Calculated properties

Crystal; Symmetry; expt.; Theory; Orientation-averaged linear expansion coefficient α(300 K) [×10⁻⁶ K⁻¹]; Mean coefficient of linear thermal expansion from 300 to 1000 K [×10⁻⁶ K⁻¹]; Fully quasi-harmonic thermal expansion coefficient at 300 K [×10⁻⁶ K⁻¹]; Average Gruneisen parameter at 300 K; Thermal pressure coefficient at 300 K [MPa/K]; Volumetric expansion from zero-point vibrations relative to the static lattice [% of volume]
α-Mg2C3; -; -; r2SCAN meta-GGA; 8.0; 9.8; 8.2; 0.99; 2.2; 1.04
2H-MoSe2; P63/mmc; linear thermal expansion coefficient = 7.2 10⁻⁶/K (in the basal plane, 293 to 1073 K, X-ray diffraction); r²SCAN+rVV10; 8.0; 8.4; 8.5; 0.49; 0.90; 0.29